DFT results

Ba2Pd5Bi3 (Ibam) by r2SCAN+rVV10 -> distance between the nearest palladium and bismuth atoms 2.71 Å, distance between the nearest barium and palladium atoms 3.39 Å
Mn2FeGeN (P4/mmm) by r2SCAN meta-GGA -> bulk modulus B0 117 GPa
RbLaHgBr6 (#149), P = 1 GPa by r2SCAN meta-GGA (remark: without LO-TO splitting) -> highest Γ-point phonon frequency 169 1/cm
ZnC4N2H4I2 (#11) by r2SCAN+rVV10 -> C44 1.4 GPa, C55 8.8 GPa, C66 14.1 GPa, C15 1.1 GPa, C25 -2.3 GPa, C35 0.0 GPa
TiAgAl2 (P4/mmm) by r2SCAN meta-GGA -> reflectance at 450 nm 43 %, reflectance at 550 nm 48 %, reflectance at 633 nm 45 %, reflectance at 650 nm 45 %
KTlZnCl6 (#149) by r2SCAN+rVV10 -> average volume per atom 27.6 Å³ per atom
Ti4AgN2 (#63) by r2SCAN meta-GGA -> electronic DOS at the Fermi energy 0.44 per eV per atom
tetragonal scheelite bismuth orthovanadate (#88), uniaxial [001] strain of +2%, laterally clamped by r2SCAN+D3(BJ) (remark: without LO-TO splitting) -> highest Γ-point phonon frequency 823 1/cm; vs experiment: unstrained BiVO4 (C2/c): highest zone-centre phonon 831 cm⁻¹ (295 K, Raman scattering)
HfSnF6 (#13) by r2SCAN+rVV10 -> electron effective mass parallel to the layers 0.85 m0, density of states effective mass for electrons 2.5 m0, electron effective density of states (Nc) at 300 K 9.8e+19 per cm³, ΔE to next CB 0.81 eV, hole effective mass mp* 1.7 m0, in-plane effective mass of holes 1.5 m0
Ba2ZnTeO6 (#166) by PET-MAD-S 1.6 (machine-learned potential) -> average volume per atom 14.1 Å³ per atom
MnNiAs (#62), (101) slab by r2SCAN meta-GGA -> specific surface energy 1.04 J m⁻²
calcium ruthenium trioxide (#62), T = 300 K by r2SCAN meta-GGA -> median heat-carrier MFP 33 nm, median group speed of heat-conducting phonon modes 3.6 km/s, κ-weighted median phonon relaxation time 8.4 ps
Mn5Fe2S8 (#8) by r2SCAN meta-GGA -> average volume per atom 21.4 Å³ per atom
Hf2Ge (#140), uniaxial [110] strain of +3%, laterally clamped by WC -> D(E) averaged from about 0.2 eV below to about 0.2 eV above EF 0.433 states/eV per atom
ordered Ca3In0.5Ga0.5O (#225) by DFT-LDA -> average volume per atom 21.0 Å³ per atom
Ti3W4C7 (#166), dilute limit of Cu doping by r2SCAN meta-GGA -> dissolution energy of copper 3.76 eV, enthalpy of solution of Cu at saturation 3.76 eV, ΔV per Cu atom 0.0 Å3, excess of the dissolution enthalpy at saturation over its element-referenced value 0.00 eV
Zn4Ga2N (#141) by GGA-PBEsol -> average volume per atom 14.3 Å³ per atom
RaCa2As2 (#164) by HSE06 hybrid DFT -> calculated band gap 2.12 eV
ScPd4Ga2Al (R-3m) by HSE12 -> calculated band gap 0.00 eV
β-iron disilicide by PBEsol+DMFT -> largest paramagnetic-state d-shell local moment at long times 0.000 μB, largest instantaneous d-shell moment m_inst 1.554 μB
Cu6AuGa2 (#71) by r2SCAN meta-GGA -> width of the hyperbolic region 0.00 eV, mean ε2 over 800–2500 nm (interband only, no Drude term) 44
NaHgSbO4 (#82) by r2SCAN meta-GGA -> density 5.292 g/cc, average distance from each atom to its closest neighbor 1.999 Å, a-axis lattice constant 5.788 Å, lattice parameter c 7.669 Å, average distance from the O site to its 3 nearest neighbors 2.150 Å
LaAl (#63) by BEEF-vdW, with its ensemble's spread -> ΔHf -0.42 eV atom⁻¹
Nb2MnB2 (#127) by GGA-PBEsol (remark: the magnetic order is undecided) -> magnetic moment per atom 0.08 μB/atom
AgAlTi2O6 (Immm) by r2SCAN meta-GGA -> average volume per atom 13.6 Å³ per atom
wurtzite gallium(III) nitride (#186) by HISS -> calculated band gap 4.23 eV; vs experiment: band gap 3.4 eV (bulk)
MnSiO3 (R-3), +0.8% biaxial strain in the (0001) plane by HSE06 hybrid DFT -> calculated Eg^dir 5.385 eV, largest atomic spin magnetic moment 4.332 μB, E_strain 1.866 meV atom⁻¹, average in-plane stress (tensile positive) 3.929 GPa
Sr2Ni15Cu2 (R-3m) by r2SCAN + SOC -> κ (magnetic hardness) 2.16, theoretical (BH)_max 33 kJ/m³, μ₀M_spin 0.41 T
Tm2S3 (Ia-3) by r2SCAN meta-GGA (remark: 4f levels left out) -> pressure derivative of the band gap -35.9 meV/GPa, calculated change in band gap per unit volumetric strain 2.64 eV, calculated direct-gap volume deformation potential aV 2.64 eV, inverse volume compressibility 73.5 GPa
Ti4CuC2 (#63) by r2SCAN meta-GGA -> bulk modulus B0 184 GPa
MoFe2Pt (#119) by GGA-PBEsol -> lowest optical phonon frequency at Γ (imaginary shown as negative) 162.1 1/cm
Li3Ge (#225) by MACE-MPA-0 (machine-learned potential) -> average volume per atom 15.1 Å³ per atom